formula, space group, system, theory, remark, result, experimental value
Zn8Au, I4/mmm, -, r2SCAN, -, reflectance (450 nm) 81 %; reflectance (550 nm) 89 %; reflectance (633 nm) 90 %; reflectance (650 nm) 90 %, -
copper oxoselenite-II, -, -, r2SCAN, -, shear modulus 29.5 GPa; Young's modulus 76.0 GPa; Poisson ratio 0.29; density 5.08 g/cm³; hydrostatic bulk modulus 58.0 GPa; universal anisotropy index 0.51, "Cu2O(SeO3) (cubic, P213): bulk modulus 74.8 GPa (quoted from earlier high-pressure experiment)"
D03 WTa3, -, -, r2SCAN, -, density 17.36 g/cm³; energy above competing phases 24 meV/atom; cohesive energy 8.00 eV/atom; states at Fermi level 0.98 per eV per atom, -
MgCa2SrBr8, P2/m, -, r2SCAN+rVV10, -, field gradient Vzz (Sr) 3.07 ×10²¹ V/m²; field gradient's asymmetry (Sr) 0.65; quadrupole coupling size (Sr) 22.6 MHz; highest NQR line (Sr) 3.64 MHz; field gradient Vzz (Ca) -0.47 ×10²¹ V/m²; field gradient's asymmetry (Ca) 0.73, -
Ti3N, P63/mmc, -, r2SCAN, -, net magnetic moment 0.00 μB/atom, -
SnSe, P-6m2, -, PET-OMat-S (machine-learned potential), -, elastic constant C44 18.14 GPa; Poisson's ratio (Hill average) 0.374; longitudinal speed of sound in a polycrystal 3.145 km/s; transverse speed of sound in a polycrystal 1.409 km/s; elastic Debye temperature 155.6 K, "SnSe (Pnma): transverse speed of sound 1250 m/s (ultrasonic pulse echo); SnSe (orthorhombic distorted rock salt, Pnma): Debye temperature 188 K (300 K); SnSe (α, Pnma): Poisson's ratio 0.22, longitudinal speed of sound 2717 m/s"
Ba3NF3, P21/m, holes, r2SCAN+SOC, "The undoped crystal's own electrons and holes change the coefficient by 10 μV/K or more up to 10¹⁸ per cm³ at 900 K, and the second set's often at heavier doping and lower temperature too. Those values hang on the gap, and on giving electrons and holes the same relaxation time. r2SCAN usually makes a gap too narrow. HSE06 gives these bands a gap of 2.27 eV", Seebeck coefficient at 900 K (doping 1e+18 per cm³) 795 μV/K; Seebeck coefficient at 900 K (doping 1e+19 per cm³) 610 μV/K; Seebeck coefficient at 900 K (doping 1e+20 per cm³) 412 μV/K; Seebeck coefficient at 900 K (doping 1e+21 per cm³) 212 μV/K, -
AlNi4Hf, F-43m, -, r2SCAN, -, interband ε2 (3 eV) 18; interband ε2 (5 eV) 12, -
GaScO3, R-3, -, r2SCAN+SOC, -, valence spin splitting 0.00 meV; valence spin splitting coefficient α 0.00 eV Å; conduction spin splitting 0.00 meV; conduction spin splitting coefficient α 0.00 eV Å, -
In2Pd9Te, P4/mmm, -, r2SCAN, -, formation energy -0.40 eV/atom, -
Cs4Sb2O5, Cm, -, r2SCAN+rVV10, -, "electrons per atom (filled shells, Cs 5p) 5.9; band centre from the valence band top (filled shells, Cs 5p) -7.64 eV; electrons per atom (filled shells, Sb 5s) 1.3; band centre from the valence band top (filled shells, Sb 5s) -6.27 eV; electrons per atom (filled shells, Sb 5p) 1.8; band centre from the valence band top (filled shells, Sb 5p) -2.83 eV", -
Ba2CoB2O6, C2/m, -, HSE06, -, sizes of the largest moments within atomic spheres (Co) 2.57 μB, -
Nb2GaTe4, P21/c, -, r2SCAN+rVV10, -, "electrons per atom (filled shells, Ga 4s) 1.2; band centre from the Fermi level (filled shells, Ga 4s) -6.46 eV; electrons per atom (filled shells, Ga 4p) 2.2; electrons per atom (filled shells, Nb 4d) 4.3; band centre from the Fermi level (filled shells, Nb 4d) -2.12 eV; electrons per atom (filled shells, Te 5s) 1.8", -
RhNi6Fe3, P21/m, -, r2SCAN, -, states at the Fermi level 0.68 per eV per atom, -
PbGe2Si5, Pmm2, uniaxial strain ε = +1.2% along [001], HSE06, -, calculated band gap 0.37 eV, -
Cd3SeS2, Fdd2, evaluated at temperature T = 300 K, r2SCAN+rVV10, -, lattice thermal conductivity (a) 4.2 W/(m K); lattice thermal conductivity (b) 4.1 W/(m K); lattice thermal conductivity (c) 4.4 W/(m K), -
Ba2GeSe2S2, P21/m, at 300 K, r2SCAN+rVV10, -, frequency below which heat is carried (50%) 32 cm-1; frequency below which heat is carried (90%) 78 cm-1, -
rhombohedral lanthanum aluminium oxide(11-20) slab, -, "outermost layer 2 O, subsurface O", r2SCAN, -, filled surface states above valence top 0.27 eV; tensile surface stress averaged over directions 1.4 N/m, -
InRhTiMg, P4mm, -, r2SCAN, -, elastic constant (C11) 193 GPa; elastic constant (C12) 45.5 GPa; elastic constant (C13) 68.1 GPa; elastic constant (C33) 99.4 GPa; elastic constant (C44) 56.3 GPa; elastic constant (C66) 61.8 GPa, -
GaPd3Sc, Cmcm, -, r2SCAN, elastically unstable, elastic constant (C11) 213 GPa; elastic constant (C12) 130 GPa; elastic constant (C13) 78.3 GPa; elastic constant (C22) 186 GPa; elastic constant (C23) 136 GPa; elastic constant (C33) 213 GPa, -
PtVMn4C2, Immm, -, r2SCAN, -, volume 10.0 Å³/atom, -
Pm-3m FeNi3(111) on R-3 NiTiO3(0001), -, -, r2SCAN+rVV10, this method failed a lab check: work of separation, work of separation 1.60 J/m², -
In2MnSe3S, P1, -, r2SCAN+rVV10, -, shear modulus 16.4 GPa; Young's modulus 42.6 GPa; Poisson ratio 0.29; density 4.89 g/cm³; hydrostatic bulk modulus 34.1 GPa; universal anisotropy index 1.4, -
RhPt3Zn4, P4/mmm, -, r2SCAN, -, width of hyperbolic range 0.00 eV; mean interband ε2 from 800 to 2500 nm 27, -